DFT results

| Formula | Space group | System | Method | Result | experimental value |
|---|---|---|---|---|---|
| tetragonal La-Pd-Al compound LaPd2Al2 | P4/nmm, #129 | - | r2SCAN | formation enthalpy -0.89 eV/atom | - |
| MnNi2Zn2 | R-3m | - | r2SCAN | volume per atom 12.2 Å³ per atom | - |
| trigonal gallium aluminum boride (GaAlB) | P-3m1, #164 | - | PBEsol with the coupling to phonons | linear specific heat coefficient 2.92 mJ/(mol K²) | - |
| rock-salt NbC | Fm-3m | +0.75% uniaxial strain along [001] | LDA | volume per atom 10.9 Å³ per atom | unstrained NbC (Fm-3m): volume 11.16 Å³/atom (diffraction) |